Formula, Space group, Functional, Cell volume per atom [Å³/atom], experimental value
CaS, F-43m, vdW-DF3-opt2, 30, CaS (Fm-3m): volume = 23.03 Å³/atom (diffraction)